[GGA-PBEsol] 2H-silver gallate: lowest optical phonon at the zone centre (negative if imaginary) = 37.09 cm⁻¹, mean lattice thermal conductivity at 300 K = 22.48 W/(m K), lattice thermal conductivity across the c axis at 300 K = 20.01 W/(m K), lattice thermal conductivity along the c axis at 300 K = 27.43 W/(m K), mean lattice thermal conductivity at 300 K with a single isotope of each element = 22.78 W/(m K)
[PET-OMat-S (machine-learned potential)] half-Heusler NiTiSi: lowest optical phonon at the zone centre (negative if imaginary) = 292.7 cm⁻¹
[CHGNet 0.3.0 (machine-learned potential)] rhombohedral InGaN₂ (R3m): lowest optical phonon at the zone centre (negative if imaginary) = 85.19 cm⁻¹
[GGA-PBEsol] β-elemental tin (I4₁/amd), biaxial ε∥ = +3%, (001) plane: lowest optical phonon at the zone centre (negative if imaginary) = 36.00 cm⁻¹, resistivity from phonons at 300 K (in the basal plane) = 10.66 μΩ cm, resistivity from phonons at 300 K (along c) = 14.13 μΩ cm, electron-phonon coupling constant λ = 0.881, electrons' mean free path at 300 K = 7.541 nm [measured: unstrained Sn (I41/amd): electron–phonon coupling constant 0.72 (inversion of superconducting tunnelling spectra); unstrained Sn (tetragonal, I41/amd): resistivity 13.3 μΩ cm (along c, 298 K); unstrained Sn (β, I41/amd): resistivity 9.9 μΩ cm (single crystal, in the basal plane, 298 K)]
[PET-OMat-S (machine-learned potential)] RuPdSi2 (P4/mmm): lowest optical phonon at the zone centre (negative if imaginary) = 48.78 cm⁻¹
[PET-OMat-S (machine-learned potential)] zinc-blende indium monoantimonide (F4̄3m), biaxial ε∥ = +3%, (001) plane: lowest optical phonon at the zone centre (negative if imaginary) = 154.5 cm⁻¹
[DFT-LDA] cubic cadmium(II) telluride, biaxial ε∥ = +3%, (001) plane: lowest optical phonon at the zone centre (negative if imaginary) = 140.2 cm⁻¹
[GGA-PBEsol] Zn3SSe2 (I-4m2), -3% uniaxial strain along [001]: lowest optical phonon at the zone centre (negative if imaginary) = 65.39 cm⁻¹
[r²SCAN] α-zirconium, under an applied pressure of 6 GPa: lowest optical phonon at the zone centre (negative if imaginary) = 82.20 cm⁻¹, resistivity from phonons at 300 K (in the basal plane) = 44.51 μΩ cm, resistivity from phonons at 300 K (along c) = 36.16 μΩ cm, electron-phonon coupling constant λ = 0.600, electrons' mean free path at 300 K = 3.816 nm [measured: Zr (P63/mmc) at ambient pressure: resistivity 41 μΩ cm (293 K, soft); Zr (hcp, P63/mmc) at ambient pressure: electron–phonon coupling constant 0.41]
[PET-OMAD-S (machine-learned potential)] tetragonal NbHf₂CN₂ (I4mm): lowest optical phonon at the zone centre (negative if imaginary) = 122.3 cm⁻¹
[GGA-PBEsol] rhombohedral potassium metaniobate: lowest optical phonon at the zone centre (negative if imaginary) = 179.3 cm⁻¹, mean lattice thermal conductivity at 300 K = 8.183 W/(m K), lattice thermal conductivity across the c axis at 300 K = 8.269 W/(m K), lattice thermal conductivity along the c axis at 300 K = 8.013 W/(m K), mean lattice thermal conductivity at 300 K with a single isotope of each element = 8.230 W/(m K) [measured: KNbO3 (orthorhombic, Amm2): thermal conductivity 4 W/(m K)]
[PET-OMAD-S (machine-learned potential)] B1 columbium carbide, +2.4% strain along [110], no Poisson relaxation: lowest optical phonon at the zone centre (negative if imaginary) = 485.7 cm⁻¹
[PET-OMAD-S (machine-learned potential)] cubic NbW₂Ta (F4̄3m): lowest optical phonon at the zone centre (negative if imaginary) = 145.5 cm⁻¹
[SevenNet-l3i5 (machine-learned potential)] AgCuAl3 (P3m1): lowest optical phonon at the zone centre (negative if imaginary) = 78.43 cm⁻¹
[r²SCAN] tetragonal NiIn₂ (I4/mcm): lowest optical phonon at the zone centre (negative if imaginary) = 72.11 cm⁻¹
[r²SCAN] Cu3Au-type Ir₃Hf: lowest optical phonon at the zone centre (negative if imaginary) = 132.0 cm⁻¹
[PET-OMat-S (machine-learned potential)] tetragonal Ta₂NbC₃ (I4/mmm): lowest optical phonon at the zone centre (negative if imaginary) = 127.3 cm⁻¹
[GGA-PBEsol] cubic NiYSb (F4̄3m): lowest optical phonon at the zone centre (negative if imaginary) = 173.0 cm⁻¹, birefringence (extraordinary less ordinary index) = 0.000
[PET-MAD-S 1.6 (machine-learned potential)] CrB-type nickel monoboride, biaxial ε∥ = +2%, (001) plane: lowest optical phonon at the zone centre (negative if imaginary) = 175.9 cm⁻¹
[GGA-PBEsol] α′-InAg₃ (Pm3̄m), -1.5% (001) biaxial strain, out-of-plane dimension fixed: lowest optical phonon at the zone centre (negative if imaginary) = 103.6 cm⁻¹, resistivity from phonons at 300 K (in the basal plane) = 4.523 μΩ cm, resistivity from phonons at 300 K (along c) = 4.456 μΩ cm, electron-phonon coupling constant λ = 0.270, electrons' mean free path at 300 K = 20.74 nm
[r²SCAN] CaF2-type cobalt disilicide: lowest optical phonon at the zone centre (negative if imaginary) = 339.2 cm⁻¹, electron-phonon coupling constant λ = 0.386, electrons' mean free path at 300 K = 11.11 nm
[GGA-PBEsol] monoclinic SnSi₅Ge₆ (C2), biaxial ε∥ = -2%, (010) plane: lowest optical phonon at the zone centre (negative if imaginary) = 66.94 cm⁻¹
[GGA-PBEsol] Ba2BiSbO6 (R-3), -0.8% biaxial strain in the (10-10) plane: lowest optical phonon at the zone centre (negative if imaginary) = 51.33 cm⁻¹
[MACE-MPA-0 (machine-learned potential)] cubic AlLi₂Ti (Fm3̄m): lowest optical phonon at the zone centre (negative if imaginary) = 199.1 cm⁻¹